Simulation summary

TlNbCl6 (space group #15); r2SCAN+rVV10; formation energy from the elements -1.53 eV/atom
LaGa3(BO3)4 (space group #155); DFT (r2SCAN); formation energy from the elements -2.59 eV/atom
Co0.75Fe0.25B (space group #62), disordered solid solution; DFT (r2SCAN); formation energy from the elements -0.25 eV/atom
chalcostibite copper antimony disulphide; OFR2; formation energy from the elements -0.28 eV/atom; vs observed: formation enthalpy -0.308 eV/atom (298 K, EMF)
Ni2SnO4 (space group #65); r2SCAN+U; formation energy from the elements -1.41 eV/atom
ZrAgCu (space group I4mm); DFT (r2SCAN); formation energy from the elements -0.05 eV/atom
FrGa3 (space group #119); DFT (r2SCAN); formation energy from the elements -0.17 eV/atom
Cu3Be2O5 (space group #47); r2SCAN+U; formation energy from the elements -1.68 eV/atom
BaCaO4 (space group #65), SL with (m, n) = (1, 1); RPA@r2SCAN; formation energy from the elements -2.02 eV/atom
chromium tritelluride (space group #2); r2SCAN+rVV10; formation energy from the elements -0.16 eV/atom
Ca2Ni6P3 (space group #189); DFT (r2SCAN); formation energy from the elements -0.70 eV/atom
TaVO5 (space group P4/n); DFT (r2SCAN); formation energy from the elements -2.81 eV/atom
copper(II) aluminate (space group #227); DFT-PBEsol; formation energy from the elements -2.36 eV/atom; vs observed: formation enthalpy -1824 kJ/mol (powder, DSC of the reaction with CO)
Sc5Se7 (space group #12); r2SCAN+rVV10; formation energy from the elements -1.92 eV/atom
In3PO4 (space group #173); DFT (r2SCAN); formation energy from the elements -1.65 eV/atom
Fe2NiPb (space group #216); PET-OMat-S (machine-learned potential); formation energy from the elements 0.34 eV/atom